Formula, Symmetry, Case, observed, Theory, Atomic volume [Å³ per atom]
Ga2IrLi, "Fm-3m, no. 225", -, volume = 13.53 Å³/atom (diffraction), LDA, 13.2
rock-salt CaSe, "Fm-3m, no. 225", -, -, SCAN, 26.2
Cr3O7, Immm, -, -, r2SCAN+U, 10.7
Fe9Ge3O16, "Pm, no. 6", -, -, r2SCAN+U, 10.7
K3NaSe, Pm-3m, -, -, GGA-PBE, 52.8
ordered Al0.25Ga0.75Sb, "P-43m, no. 215", -, -, GGA-PBEsol, 28.7
WHfLi2O6, "R3, no. 146", -, -, r²SCAN, 10.6
Bi2O3, P63mc, -, Bi2O3 (P-421c): volume = 16.88 Å³/atom (diffraction), r²SCAN, 15.2
Ga2CuCo, "Fm-3m, no. 225", -, -, PET-OMat-S (machine-learned potential), 12.8
WIn3, "Fm-3m, no. 225", -, -, PW91, 21.6
MnLaBaO4, "P4/mmm, no. 123", -, -, r²SCAN, 14.6
ordered Mg0.5Cd0.5S, "P-4m2, no. 115", -, -, PBEsol+D3, 23.0
antifluorite Li2S, -, -, volume = 15.62 Å³/atom (diffraction), PET-OMAD-S (machine-learned potential), 15.0
TcSO6F, "P21/c, no. 14", -, -, r2SCAN+rVV10, 13.1
GaAlTeO6, P312, -, -, r²SCAN, 10.0
bcc Mo, -, +3% [111] uniaxial strain, unstrained Mo (Im-3m): volume = 15.59 Å³/atom (diffraction), r²SCAN, 15.8
Pd3Ir, "Pm-3m, no. 221", -, -, revPBE, 15.2
LiCoNbSe4, P3m1, -, -, r²SCAN, 19.2
Tl2CdTe4, "I-4, no. 82", -, -, PBE+D4, 35.9
L21 GaNbNi2, -, -, -, r²SCAN, 13.1
Ga4Au4U3, "C2/m, no. 12", -, -, r²SCAN, 20.9
rock-salt ScN, "Fm-3m, no. 225", -, volume = 10.94 Å³/atom (diffraction), GGA-PBEsol, 11.2
B2NP, "Amm2, no. 38", -, -, PBE+D3, 10.7
Li2BaTiO4, Ama2, -, -, r²SCAN, 13.3